Calculated properties

Na2MgSn in P6_3/mmc, hexagonal by r2SCAN -> lattice vibrational entropy at 50 K 18.8 J/(mol K), lattice vibrational entropy at 100 K 57.2 J/(mol K), lattice vibrational entropy at 200 K 114.8 J/(mol K), lattice vibrational entropy at 298 K 152.0 J/(mol K), lattice vibrational entropy at 600 K 220.0 J/(mol K), lattice vibrational entropy at 1000 K 270.8 J/(mol K)
Ag3Sb in P6_3/mmc, hexagonal by r2SCAN, harmonic, at constant volume -> r²SCAN-calculated harmonic lattice heat capacity Cv at 298 K 98.4 J/(mol K); vs measured: Ag3Sb (phase not stated): heat capacity = 101.7 J/(mol K) (298 K)
CoIn2Cu2 in Fmmm, orthorhombic by PBEsol+DMFT -> Sommerfeld coefficient 33.845 mJ/(mol K²)
ZrNiSb in P6_3mc, hexagonal by PBEsol+DMFT -> Sommerfeld coefficient 3.627 mJ/(mol K²)
AcTe3 in Cmcm, orthorhombic by r2SCAN+rVV10, harmonic, at constant volume -> r²SCAN-calculated harmonic lattice heat capacity Cv at 298 K 98.0 J/(mol K)
compound PdAl by r2SCAN -> relative volume change upon formation from the pure elements -6.68 %, energy of formation ΔEf -180.16 kJ/mol, decomposition energy (compound minus competing phases) -19.44 kJ/mol, modulus of elasticity in tension 191.500 GPa, bulk modulus 165.4 GPa, shear modulus of elasticity 73.2 GPa
B2 MgSc in Pm-3m by r2SCAN -> direction-averaged CLTE at 300 K 12.85 ×10⁻⁶ K⁻¹, Grüneisen parameter at 300 K 1.185, Cp (300 K) 48.58 J/(mol K), entropy at 298.15 K 62.14 J/(mol K)
CaNi12B6 in R-3m, rhombohedral by r2SCAN -> ΔE_hull 0.0 meV/atom, cohesive energy 5.36 eV/atom, Fermi-level density of states 0.45 per eV per atom, γ_bare 20.3 mJ/(mol K²), theoretical density 7.12 g/cm^3
pyrite IrO2 by a learned potential, harmonic, on a structure that the potential relaxed and DFT didn't -> ω_upper/ω_lower of the lowest phonon gap (MLIP, 1 if none) 1.17, ZPE (MLIP) 82.5 meV/atom, vibrational entropy at 298 K from a machine-learning potential 43.8 J/(mol K); vs measured: IrO2 (tetragonal, P42/mnm): standard entropy = 51 J/(mol K) (298 K)
Hf2Ir5Pt in Pbam, orthorhombic by r2SCAN -> ΔE_hull 0.0 meV/atom, cohesive energy 7.66 eV/atom, Fermi-level density of states 0.48 per eV per atom, γ_bare 9.04 mJ/(mol K²), theoretical density 20.38 g/cm^3, formation enthalpy with spin-orbit coupling -0.895 eV/atom
Sc5Co2Ga in I4/mcm, tetragonal by r2SCAN -> ΔE_hull 89 meV/atom, cohesive energy 4.34 eV/atom, Fermi-level density of states 0.78 per eV per atom, γ_bare 14.72 mJ/(mol K²), theoretical density 4.54 g/cm^3
BaSrRuNbO6 in F-43m, cubic, (1+1) SL by PBEsol+DMFT -> Sommerfeld coefficient 46.21 mJ/(mol K²)
FeCo2Ni2 in R3m, rhombohedral, biaxially strained by +1.5% in the (0001) plane by PBEsol+DMFT -> Sommerfeld coefficient 80.60 mJ/(mol K²)
Sc4GeTe4 in C2/m by r2SCAN+rVV10 -> lattice vibrational entropy at 50 K 37.8 J/(mol K), lattice vibrational entropy at 100 K 117.9 J/(mol K), lattice vibrational entropy at 200 K 243.9 J/(mol K), lattice vibrational entropy at 298 K 327.6 J/(mol K), lattice vibrational entropy at 600 K 479.7 J/(mol K), lattice vibrational entropy at 1000 K 594.0 J/(mol K)
LiIn2GaF6 in Fm-3m, cubic, element: Li by r2SCAN, harmonic -> first phonon band gap edge ratio from r2SCAN (upper/lower, 1 when there is no gap) 1.19, zero-point energy (r2SCAN) 37.1 meV/atom, S_vib(298 K, r2SCAN) 345 J/(mol K), r2SCAN Li-projected mean phonon frequency ⟨ω⟩ 193 cm^-1, ⟨F⟩_Li (r²SCAN) 18 N/m
Mg3NiSc4 in Im-3m, cubic by PBEsol+DMFT -> Sommerfeld coefficient 21.776 mJ/(mol K²)
YZrNi2P2 in P6_3/mmc, hexagonal by r2SCAN -> ΔE_hull 0.0 meV/atom, cohesive energy 5.62 eV/atom, Fermi-level density of states 0.28 per eV per atom, γ_bare 3.90 mJ/(mol K²), theoretical density 6.32 g/cm^3
Fe14GaSi in P4/mmm, tetragonal by r2SCAN -> ΔE_hull 64 meV/atom, cohesive energy 4.59 eV/atom, Fermi-level density of states 0.49 per eV per atom, γ_bare 18.4 mJ/(mol K²), theoretical density 7.63 g/cm^3
Ti6CON in P4_2nm, tetragonal by r2SCAN -> ΔE_hull 8 meV/atom, cohesive energy 6.22 eV/atom, Fermi-level density of states 0.48 per eV per atom, γ_bare 10.08 mJ/(mol K²), theoretical density 4.86 g/cm^3
BaCoZn2Ge in P4/mmm, tetragonal by r2SCAN -> ΔE_hull 183 meV/atom, cohesive energy 2.92 eV/atom, Fermi-level density of states 0.41 per eV per atom, γ_bare 4.85 mJ/(mol K²), theoretical density 6.43 g/cm^3
MgAgP in F-43m, cubic by r2SCAN -> Cv(50 K) 23.7 J/(mol K), Cv(100 K) 45.3 J/(mol K), Cv(200 K) 63.9 J/(mol K), Cv(298 K) 69.6 J/(mol K), Cv(600 K) 73.5 J/(mol K), Cv(1000 K) 74.4 J/(mol K)
Sr2MoO4 in Immm, orthorhombic by r2SCAN+U -> ΔE_hull 7 meV/atom, Fermi-level density of states 0.10 per eV per atom, γ_bare 1.61 mJ/(mol K²), theoretical density 5.56 g/cm^3; vs measured: Sr2MoO4 (I4/mmm): Sommerfeld coefficient = 11.97 mJ/(mol K²) (below 10 K, by heat-pulse calorimetry, on a polycrystal)
Zr4TiZn in P4/mmm, tetragonal by PBEsol+DMFT -> Sommerfeld coefficient 20.058 mJ/(mol K²)
V3NiP2 in Pmc2_1, orthorhombic by r2SCAN -> ΔE_hull 53 meV/atom, cohesive energy 5.04 eV/atom, Fermi-level density of states 0.62 per eV per atom, γ_bare 8.76 mJ/(mol K²), theoretical density 6.22 g/cm^3
VSe in P6_3/mmc, hexagonal by r2SCAN, quasi-harmonic to first order, at constant pressure, with the electrons' part, if any -> Cp(300 K) from r2SCAN 47.4 J/(mol K)
CaLaGe in P-62m, hexagonal by r2SCAN -> ΔE_hull 31 meV/atom, cohesive energy 4.02 eV/atom, Fermi-level density of states 0.21 per eV per atom, γ_bare 1.50 mJ/(mol K²), theoretical density 4.79 g/cm^3
BaZrTeO6 in P-31c, trigonal by r2SCAN -> Cv(50 K) 36.9 J/(mol K), Cv(100 K) 76.5 J/(mol K), Cv(200 K) 135.0 J/(mol K), Cv(298 K) 170.1 J/(mol K), Cv(600 K) 207.9 J/(mol K), Cv(1000 K) 217.8 J/(mol K)
Pd5Al with Pt on 6 of 20 Pd sites and Ga on 1 of 4 Al sites by r2SCAN -> relative volume change upon formation from the pure elements -3.93 %, energy of formation ΔEf -0.4578 eV/atom, decomposition energy (compound minus competing phases) -0.0086 eV/atom
triclinic Sr2V2O7 by r2SCAN -> Cv(50 K) 47 J/(mol K), Cv(100 K) 107 J/(mol K), Cv(200 K) 172 J/(mol K), Cv(298 K) 207 J/(mol K), Cv(600 K) 250 J/(mol K), Cv(1000 K) 265 J/(mol K)
CoPt3 in I4/mmm, tetragonal by PBEsol+DMFT -> Sommerfeld coefficient 73.48 mJ/(mol K²)
Mg2Pt4AlSi3 in P-4m2, tetragonal by r2SCAN -> ΔE_hull 108 meV/atom, cohesive energy 5.12 eV/atom, Fermi-level density of states 0.44 per eV per atom, γ_bare 10.4 mJ/(mol K²), theoretical density 9.53 g/cm^3, formation enthalpy with spin-orbit coupling -0.737 eV/atom
ZrNi6Ge6 in P6/mmm, hexagonal by r2SCAN -> ΔE_hull 70 meV/atom, cohesive energy 4.71 eV/atom, Fermi-level density of states 0.70 per eV per atom, γ_bare 21.3 mJ/(mol K²), theoretical density 8.46 g/cm^3